First-principles data

Al₄CO₃S (space group Cmc2₁) | PBEsol, quasi-harmonic to first order, at constant pressure, with the electrons' part, if any | heat capacity at constant pressure at 300 K by PBEsol 155.7 J/(mol K)
KCaPd2H6 (space group Fm-3m), element: H | PBEsol, harmonic | ratio of the lowest phonon gap's upper edge to its lower (1 if there is no gap) by PBEsol 1.08 | zero-point energy by PBEsol 109.7 meV per atom | vibrational entropy at 298 K by PBEsol 153 J/(mol K) | harmonic heat capacity at 298 K by PBEsol 138 J/(mol K) | mean frequency of H's vibrations by PBEsol 881 cm⁻¹ | root-mean-square displacement of H along one axis at 298 K by PBEsol 0.154 Å
Tm₆Zn₂₃ (space group Fm3̄m) | r²SCAN, quasi-harmonic to first order, at constant pressure, with the electrons' part, if any | heat capacity at constant pressure at 300 K by r2SCAN 722 J/(mol K)
LaSnPb₂ (space group P4/mmm) | PET-OMAD-S (machine-learned potential) | mean linear thermal expansion coefficient at 300 K 22.85 10⁻⁶/K | mean Grüneisen parameter at 300 K 2.301 | heat capacity at constant pressure at 300 K 103.44 J/(mol K) | entropy at 298.15 K 216.96 J/(mol K)
CaNi₃ (space group R3̄m), double counting: fixed, kelvin: 600 | PBEsol+DMFT at 600 K with a fixed double counting, paramagnetic | paramagnet's gap by DMFT 0.0 eV | mass enhancement by DMFT 1.9 | electronic heat capacity coefficient γ by DMFT, per formula unit 26.2 mJ/(mol K²) | paramagnet's largest lasting local moment along one axis by DMFT 0.2 μB | largest instantaneous local moment along one axis by DMFT 0.98 μB; vs measured: CaNi3 (R-3m): band gap 0 eV (a metal, no gap), Sommerfeld coefficient 36.28 mJ/(mol K²) (with spin fluctuations fitted by a separate term, at a low temperature, by heat-pulse relaxation calorimetry, on a single crystal)
CrB-type YSi, temperature: 300 | PET-OMAD, anharmonic (SCPH), at 300 K, on a structure that the potential relaxed and DFT didn't | volume at 300 K by SCPH in a learned potential 21.27 Å³ per atom | vibrational entropy at 300 K by SCPH in a learned potential 56.0 J/(mol K)
LaBeC5 (space group Amm2) | a learned potential, quasi-harmonic to first order, at constant pressure, on a structure that the potential relaxed and DFT didn't | heat capacity at constant pressure at 300 K by a learned potential 91.0 J/(mol K)
CsCdP (space group P4/nmm) | a learned potential, harmonic, on a structure that the potential relaxed and DFT didn't | ratio of the lowest phonon gap's upper edge to its lower (1 if there is no gap) by a learned potential 1.44 | zero-point energy by a learned potential 23.5 meV per atom | vibrational entropy at 298 K by a learned potential 126.6 J/(mol K)
cubic CoSe₂ (space group Pa3̄) | DFT (PBEsol) | lowest optical phonon at the zone centre (negative if imaginary) 101.6 cm⁻¹ | mean linear thermal expansion coefficient at 300 K 10.14 10⁻⁶/K | mean Grüneisen parameter at 300 K 1.574 | heat capacity at constant pressure at 300 K 72.33 J/(mol K) | entropy at 298.15 K 90.51 J/(mol K); vs measured: heat capacity 75.6 J/(mol K) (298 K, slightly extrapolated from data up to 282 K, read from graph), standard entropy 97.2 J/(mol K) (298 K, slightly extrapolated from data up to 282 K, read from graph)
Rh₂Sb (space group Pnma), element: Sb | r²SCAN, harmonic, at constant volume | harmonic heat capacity at 298 K by r2SCAN 71.4 J/(mol K)
Li3Ca4Mg5 (space group P-6m2) | PET-MAD corrected by r²SCAN, by thermodynamic integration | melting point 669 K | heat of fusion by a potential corrected by DFT 119 kJ/mol | change of volume on melting by a potential corrected by DFT 2.8 %
MgTi₃N₄ (space group R3̄m) | PBEsol, quasi-harmonic to first order, at constant pressure | heat capacity at constant pressure at 300 K by PBEsol 150.4 J/(mol K)
AlB2-type LuB₂ (space group P6/mmm) | DFT (PBEsol) | mean linear thermal expansion coefficient at 300 K 5.981 10⁻⁶/K | mean Grüneisen parameter at 300 K 1.253 | heat capacity at constant pressure at 300 K 53.31 J/(mol K) | entropy at 298.15 K 49.89 J/(mol K)
hexagonal delafossite CuYO₂ | PET-OMAD-S (machine-learned potential) | entropy at 298.15 K 94.60 J/(mol K)
Na (space group Im-3m), at 4 GPa | DFT (LDA) | mean linear thermal expansion coefficient at 300 K 22.86 10⁻⁶/K | mean Grüneisen parameter at 300 K 0.978 | heat capacity at constant pressure at 300 K 24.89 J/(mol K) | entropy at 298.15 K 40.88 J/(mol K); vs measured: Na (Im-3m) at ambient pressure: linear thermal expansion coefficient 69.6 10⁻⁶/K (300 K), Grüneisen parameter 1.31, heat capacity 28.3 J/(mol K) (298 K); Na (bcc, Im-3m) at ambient pressure: standard entropy 51.3 J/(mol K) (298 K)
Ba₃TaCuAs₄ (space group Pmc2₁), temperature: 300 | self-consistent phonons (a learned potential corrected by r²SCAN, on DFT's structure as the potential relaxed it when warm) | vibrational entropy at 300 K by SCPH in a potential corrected to r2SCAN 391.5 J/(mol K) | anharmonicity σ, without zero-point motion, at 300 K by SCPH in a potential corrected to r2SCAN 0.24
zinc-blende ZnSe (space group F4̄3m) | PET-OMAD-S (machine-learned potential) | mean linear thermal expansion coefficient at 300 K 6.919 10⁻⁶/K | mean Grüneisen parameter at 300 K 0.740 | heat capacity at constant pressure at 300 K 47.54 J/(mol K) | entropy at 298.15 K 72.68 J/(mol K); vs measured: linear thermal expansion coefficient 7.6 10⁻⁶/K (300 K), Grüneisen parameter 0 (zincblende, low-temperature limit, from thermal expansion), heat capacity 49 J/(mol K) (sphalerite), standard entropy 16.8 cal/(mol K) (298 K)
ThSi2-type BaGe₂ (space group I4₁/amd) | PBEsol, harmonic | ratio of the lowest phonon gap's upper edge to its lower (1 if there is no gap) by PBEsol 1.32 | zero-point energy by PBEsol 20.4 meV per atom | vibrational entropy at 298 K by PBEsol 130.8 J/(mol K)
Er₂Pd₆Be (space group Fm3̄m) | PBEsol, quasi-harmonic to first order, at constant pressure, with the electrons' part, if any | heat capacity at constant pressure at 300 K by PBEsol 212.4 J/(mol K)
K₃AgMg₄F₁₂ (space group Im3̄m) | a learned potential, quasi-harmonic to first order, at constant pressure, on a structure that the potential relaxed and DFT didn't | heat capacity at constant pressure at 300 K by a learned potential 438 J/(mol K)
Mg3B5H21 (space group Cc) | a learned potential, harmonic, on a structure that the potential relaxed and DFT didn't | zero-point energy by a learned potential 203.1 meV per atom | vibrational entropy at 298 K by a learned potential 299 J/(mol K)
NbV3 (space group Fm-3m) | DFT (PBEsol) | mean linear thermal expansion coefficient at 300 K 8.306 10⁻⁶/K | mean Grüneisen parameter at 300 K 1.637 | heat capacity at constant pressure at 300 K 99.24 J/(mol K) | entropy at 298.15 K 126.96 J/(mol K)
NaSn₂(AsO₄)₃ (space group R3̄), element: Sn | r²SCAN+rVV10, harmonic, at constant volume | harmonic heat capacity at 298 K by r2SCAN 326 J/(mol K)
Mn7ThO12 (space group Im-3) | PBEsol, harmonic | ratio of the lowest phonon gap's upper edge to its lower (1 if there is no gap) by PBEsol 1.09 | zero-point energy by PBEsol 60.3 meV per atom | vibrational entropy at 298 K by PBEsol 400 J/(mol K)
BeCO3 (space group Ama2) | r²SCAN, harmonic, at constant volume | harmonic heat capacity at 298 K by r2SCAN 63.5 J/(mol K)
fcc Cu | DFT (PBEsol) | mean linear thermal expansion coefficient at 300 K 14.26 10⁻⁶/K | mean Grüneisen parameter at 300 K 2.039 | heat capacity at constant pressure at 300 K 24.25 J/(mol K) | entropy at 298.15 K 31.28 J/(mol K); vs measured: linear thermal expansion coefficient 16.7 10⁻⁶/K (293 K, selected literature value), Grüneisen parameter 2.016 (derived from tabulated expansion, bulk modulus, density and specific heat), heat capacity 24.1 J/(mol K) (fcc, 293 K), standard entropy 33.2 J/(mol K) (298 K)
Li₂PdAl (space group F4̄3m) | PET-OMAD-S (machine-learned potential) | lowest optical phonon at the zone centre (negative if imaginary) 204.7 cm⁻¹ | mean linear thermal expansion coefficient at 300 K 17.96 10⁻⁶/K | mean Grüneisen parameter at 300 K 1.468 | heat capacity at constant pressure at 300 K 87.80 J/(mol K) | entropy at 298.15 K 99.64 J/(mol K)
L1₁-ordered PtCu | DFT (PBEsol) | lowest optical phonon at the zone centre (negative if imaginary) 113.7 cm⁻¹ | mean linear thermal expansion coefficient at 300 K 9.867 10⁻⁶/K | thermal expansion coefficient across the c axis at 300 K 7.752 10⁻⁶/K | thermal expansion coefficient along the c axis at 300 K 14.10 10⁻⁶/K | mean Grüneisen parameter at 300 K 2.272 | heat capacity at constant pressure at 300 K 49.28 J/(mol K)
Li₄MnZr₂Cl₁₂ (space group Cmmm) | PBEsol, quasi-harmonic to first order, at constant pressure, with the electrons' part, if any | heat capacity at constant pressure at 300 K by PBEsol 460 J/(mol K)
NdSbTe (space group P4/nmm) | PBEsol, quasi-harmonic to first order, at constant pressure, with the electrons' part, if any | heat capacity at constant pressure at 300 K by PBEsol 75.0 J/(mol K); vs measured: heat capacity 74.01 J/(mol K) (tetragonal ZrSiS-type, single crystal, 295 K, relaxation calorimetry)
akimotoite (MgSiO₃) (space group R3̄), under 12 GPa | DFT (PBEsol) | lowest optical phonon at the zone centre (negative if imaginary) 309.7 cm⁻¹ | mean linear thermal expansion coefficient at 300 K 4.764 10⁻⁶/K | mean Grüneisen parameter at 300 K 1.198 | heat capacity at constant pressure at 300 K 76.30 J/(mol K) | entropy at 298.15 K 49.535 J/(mol K); vs measured: MgSiO3 (Pbca) at ambient pressure: Grüneisen parameter 1.05 (single crystal, 295 K); MgSiO3 (R-3) at ambient pressure: linear thermal expansion coefficient 8.13 10⁻⁶/K (298 to 876 K, X-ray cell volumes), heat capacity 77 J/(mol K) (300 K, smoothed fit to three published calorimetric data sets), standard entropy 53.7 J/(mol K) (298.15 K, thermal relaxation calorimetry)
ordered Rb₀.₅K₁.₅S (space group P4̄m2), element: K | PBEsol, harmonic | ratio of the lowest phonon gap's upper edge to its lower (1 if there is no gap) by PBEsol 1 | zero-point energy by PBEsol 21.8 meV per atom | vibrational entropy at 298 K by PBEsol 125.1 J/(mol K) | mean frequency of K's vibrations by PBEsol 107 cm⁻¹ | mean force constant of K by PBEsol 29 N/m | root-mean-square displacement of K along one axis at 0 K by PBEsol 0.0675 Å